First-principles data

Crystal	Symmetry	Case	Functional	Mean atomic volume [Å³/atom]	expt.
CdSiP<sub>2</sub> chalcopyrite	-	uniaxially strained by -2.4% along [110]	r²SCAN	21.0	-
Ti<sub>2</sub>Au<sub>2</sub>NiCuZn<sub>2</sub>	#115	-	PET-OMat-S (machine-learned potential)	14.9	-
Eu3Ag2In9	Immm	-	r²SCAN	25.5	-
Nd<sub>3</sub>Ni<sub>2</sub>TaO<sub>9</sub>	#14	-	r²SCAN	12.2	-
Ca3Ga2Sb4	C2/c	-	PBEsol	28.7	-
PbZnTi2O6	C2/c	-	r²SCAN	14.7	-
La2PtAg3	Pmm2	-	r²SCAN	24.3	-
Ba2PmInS5	Cmc21	-	r²SCAN+rVV10	27.0	-
MgGeSbAs	#81	2/2 SL	PET-MAD-S 1.6 (machine-learned potential)	27.9	-
Ga<sub>2</sub>O<sub>3</sub>	#194	-	PBEsol	10.3	Ga2O3 (C2/m): volume = 10.44 Å³/atom (273 K, diffraction)
Rb<sub>5</sub>Pu<sub>2</sub>F<sub>12</sub>	#12	-	r²SCAN	19.9	-
MoWCoNi<sub>2</sub>Si<sub>4</sub>	#5	pressurized to 12 GPa	r²SCAN	13.2	-
Ag<sub>2</sub>InGaSe<sub>4</sub>	#82	-	r²SCAN+rVV10	26.1	-
Nb<sub>2</sub>TiN<sub>3</sub>	#71	-	r²SCAN+D3(BJ)	10.2	-
Mg<sub>4</sub>RhPd	#216	-	r²SCAN	17.8	-
Sr4SeTe3	Cmmm	+2.4% uniaxial strain along [100]	HSE06	36.2	-